DFT results

| Compound | Space group | Case | Functional | Atomic volume [Å3/atom] | observed |
|---|---|---|---|---|---|
| La2SiTe | P4/mmm | - | r²SCAN+rVV10 | 32.0 | - |
| CsLi2Cl3 | Pbcn | - | r²SCAN+rVV10 | 25.2 | - |
| Ta7Co6 | R-3m | (0001) in-plane biaxial strain of -1% | r2SCAN | 13.9 | - |
| Ba2SeH2 | P-3m1 | - | BLYP | 29.0 | - |
| RbCdYBr5Cl | P1 | -1% uniaxial strain parallel to [001] | MACE-MPA-0 (machine-learned potential) | 39.7 | - |
| Ga2GeS | I-42d | - | PBEsol | 22.2 | - |
| Sn2S3Te | C2/m | - | LDA | 24.8 | - |
| Sr4In2Ga | R-3m | - | r2SCAN | 37.1 | - |
| Li2BeF4 | R-3 | - | r2SCAN | 10.7 | volume 10.82 Å³/atom (diffraction) |
| ScZrRu2 | Fm-3m | - | r2SCAN | 16.8 | - |
| Ti0.75Ta2.25AlC2 | P63/mmc | random alloy | r2SCAN | 13.1 | - |
| SrIr2GaGe | P4/nmm | - | r2SCAN | 18.8 | - |
| ZrFe2CP | Cmcm | - | r2SCAN | 12.1 | - |
| La3CuSnSe7 | P63 | +1.2% biaxial strain in the (0001) plane | r2SCAN | 26.9 | - |
| Ge7S2SeTe4 | R3m | (0001) in-plane biaxial strain of +1.6% | SevenNet-l3i5 (machine-learned potential) | 25.8 | - |
| KAlSiO4 | I-4 | - | r²SCAN+D4 | 15.2 | KAlSiO4 (P63): volume 14.32 Å³/atom (diffraction) |
| HfTiCuAu | P4mm | - | r2SCAN | 16.7 | - |
| Sc8N7 | Fm-3m | - | r2SCAN | 12.2 | - |
| TaNbSb2 | C2/m | - | r²SCAN+rVV10 | 21.3 | - |
| InGa4PAs4 | R3m | (0001) in-plane biaxial strain of +0.75% | PBEsol | 23.5 | - |
| BSBr | P212121 | - | r²SCAN+rVV10 | 23.4 | BSBr (P21/c): volume 26.09 Å³/atom (diffraction) |
| Ti3CoAl3Ge2 | P-62m | - | r2SCAN | 15.1 | - |
| V8NiPd3 | C2/m | - | r2SCAN | 13.3 | - |
| SrZrBiSbO8 | Cm | - | HSE06 | 13.7 | - |
| Sc0.5Ca0.5Si | Cmcm | random alloy | r2SCAN | 20.6 | - |
| HPbSeCl | C2/m | - | r²SCAN+rVV10 | 24.3 | - |
| Ga5N2P2As | R3m | - | r²SCAN+SOC | 17.0 | - |
| Hf3ZrNb8 | R3m | - | r2SCAN | 19.9 | - |
| Ca2AgGa6 | C2/m | - | r2SCAN | 19.9 | - |
| HfTaN2 | P4/mmm | - | r2SCAN | 11.1 | - |
| Na2ZnAlF7 weberite | - | - | r2SCAN | 11.9 | volume 11.93 Å³/atom (diffraction) |
| Pt(SO4)2 | P21/c | - | r²SCAN+rVV10 | 13.0 | - |